At the r²SCAN+rVV10 level, VSe2 (P63/mmc) shows an energy above the convex hull of 10 meV/atom, a cohesive energy (E_coh) of 4.29 eV/atom, an electronic density of states at the Fermi level N(E_F) of 0.22 per eV per atom, a bare electronic specific heat coefficient γ of 1.59 mJ/(mol K²) and a mass density of 5.64 g cm⁻³.

At the r²SCAN+rVV10 level, SrGa2Bi2 (P2/m) shows an energy above the convex hull of 35 meV/atom, a cohesive energy (E_coh) of 3.05 eV/atom, an electronic density of states at the Fermi level N(E_F) of 0.009 per eV per atom, a bare electronic specific heat coefficient γ of 0.10 mJ/(mol K²), a mass density of 6.92 g cm⁻³ and a formation energy per atom including spin-orbit coupling of -0.408 eV/atom.

According to r²SCAN, Sr3ScIn4 (P4/mmm) has an energy above the convex hull of 45 meV/atom, a cohesive energy (E_coh) of 2.89 eV/atom, an electronic density of states at the Fermi level N(E_F) of 0.56 per eV per atom, a bare electronic specific heat coefficient γ of 10.56 mJ/(mol K²) and a mass density of 5.28 g cm⁻³.

According to r²SCAN, MoIr2Si3 (Pmc21) has an energy above the convex hull of 105 meV/atom, a cohesive energy (E_coh) of 6.18 eV/atom, an electronic density of states at the Fermi level N(E_F) of 0.72 per eV per atom, a bare electronic specific heat coefficient γ of 10.14 mJ/(mol K²), a mass density of 10.81 g cm⁻³ and a formation energy per atom including spin-orbit coupling of -0.519 eV/atom.

According to r²SCAN, Ca2Ni4RhAs3 (P-4m2) has an energy above the convex hull of 88 meV/atom, a cohesive energy (E_coh) of 4.29 eV/atom, an electronic density of states at the Fermi level N(E_F) of 0.74 per eV per atom, a bare electronic specific heat coefficient γ of 17.5 mJ/(mol K²) and a mass density of 6.70 g cm⁻³.

According to r²SCAN, Ni21Ge2B6 (Fm-3m) has an energy above the convex hull of 0.0 meV/atom, a cohesive energy (E_coh) of 5.18 eV/atom, an electronic density of states at the Fermi level N(E_F) of 0.56 per eV per atom, a bare electronic specific heat coefficient γ of 38.3 mJ/(mol K²) and a mass density of 8.59 g cm⁻³.

At the r²SCAN level, CrRhPdPt (P4mm) shows an energy above the convex hull of 22 meV/atom, a cohesive energy (E_coh) of 4.89 eV/atom, an electronic density of states at the Fermi level N(E_F) of 0.71 per eV per atom, a bare electronic specific heat coefficient γ of 6.72 mJ/(mol K²), a mass density of 13.31 g cm⁻³ and a formation energy per atom including spin-orbit coupling of -0.210 eV/atom.

According to r²SCAN, YMnIrGe2 (I-4m2) has an energy above the convex hull of 0.0 meV/atom, a cohesive energy (E_coh) of 5.21 eV/atom, an electronic density of states at the Fermi level N(E_F) of 0.33 per eV per atom, a bare electronic specific heat coefficient γ of 3.90 mJ/(mol K²), a mass density of 9.14 g cm⁻³ and a formation energy per atom including spin-orbit coupling of -0.758 eV/atom.

At the r²SCAN level, MgHf4Pd15 (P4/mmm) shows an energy above the convex hull of 0.0 meV/atom, a cohesive energy (E_coh) of 5.25 eV/atom, an electronic density of states at the Fermi level N(E_F) of 0.21 per eV per atom, a bare electronic specific heat coefficient γ of 10.0 mJ/(mol K²), a mass density of 12.36 g cm⁻³ and a formation energy per atom including spin-orbit coupling of -0.819 eV/atom.

At the r²SCAN level, Ca2MgGa7 (P-4m2) shows an energy above the convex hull of 4 meV/atom, a cohesive energy (E_coh) of 3.00 eV/atom, an electronic density of states at the Fermi level N(E_F) of 0.21 per eV per atom, a bare electronic specific heat coefficient γ of 4.9 mJ/(mol K²) and a mass density of 4.87 g cm⁻³.

At the r²SCAN+rVV10 level, Rb4Sc3PaSe8 (R-3m) shows an energy above the convex hull of 20 meV/atom, a cohesive energy (E_coh) of 4.55 eV/atom, an electronic density of states at the Fermi level N(E_F) of 0.58 per eV per atom, a bare electronic specific heat coefficient γ of 21.9 mJ/(mol K²), a mass density of 4.94 g cm⁻³ and a formation energy per atom including spin-orbit coupling of -1.772 eV/atom.

Experimentally, RhGe (Pnma) has a Sommerfeld coefficient of 3.54 mJ/(mol K²) (below 6 K, from the heat capacity, on a polycrystal) and a density of 9.7 g/cm³ (orthorhombic). According to r²SCAN, orthorhombic RhGe has an energy above the convex hull of 0.0 meV/atom, a cohesive energy (E_coh) of 5.22 eV/atom, an electronic density of states at the Fermi level N(E_F) of 0.46 per eV per atom, a bare electronic specific heat coefficient γ of 2.18 mJ/(mol K²) and a mass density of 9.65 g cm⁻³.

According to r²SCAN, HoCo4B4 (P42/nmc) has an energy above the convex hull of 8 meV/atom, an electronic density of states at the Fermi level N(E_F) of 0.35 per eV per atom, a bare electronic specific heat coefficient γ of 7.47 mJ/(mol K²), a mass density of 8.60 g cm⁻³ and a total magnetic moment without the 4f contribution of 0.00 μB per formula unit.

According to r²SCAN, Hf2Ta2Ir (I4/mmm) has an energy above the convex hull of 81 meV/atom, a cohesive energy (E_coh) of 7.57 eV/atom, an electronic density of states at the Fermi level N(E_F) of 0.91 per eV per atom, a bare electronic specific heat coefficient γ of 10.75 mJ/(mol K²), a mass density of 16.49 g cm⁻³ and a formation energy per atom including spin-orbit coupling of -0.416 eV/atom.

According to r²SCAN, Ca2Cu3ZnAs4 (P-4m2) has an energy above the convex hull of 55 meV/atom, a cohesive energy (E_coh) of 3.47 eV/atom, an electronic density of states at the Fermi level N(E_F) of 0.12 per eV per atom, a bare electronic specific heat coefficient γ of 2.9 mJ/(mol K²) and a mass density of 5.82 g cm⁻³.

At the r²SCAN level, ScAgSi (P21/m) shows an energy above the convex hull of 22 meV/atom, a cohesive energy (E_coh) of 4.41 eV/atom, an electronic density of states at the Fermi level N(E_F) of 0.10 per eV per atom, a bare electronic specific heat coefficient γ of 0.75 mJ/(mol K²) and a mass density of 5.67 g cm⁻³.